Measured properties

When CaAgAs (hexagonal P-62m, P-62m, Z = 3, powder XRD) is measured, the volume of the conventional unit cell is 191.9 Å³.